Computed values

HSE06 gives soda niter (NaNO3) a HSE06 bulk modulus of 28 GPa, a G_HSE06 of 14 GPa and an E (HSE06) of 36 GPa. When it is measured, the bulk modulus is 25.8 GPa (static compression) and the shear modulus is 12 GPa (nitratine, single crystal, 298 K, isotropic average).

HSE06 gives cubic Na3SbSe4 (#217) a HSE06 bulk modulus of 20 GPa, a G_HSE06 of 4 GPa and an E (HSE06) of 13 GPa.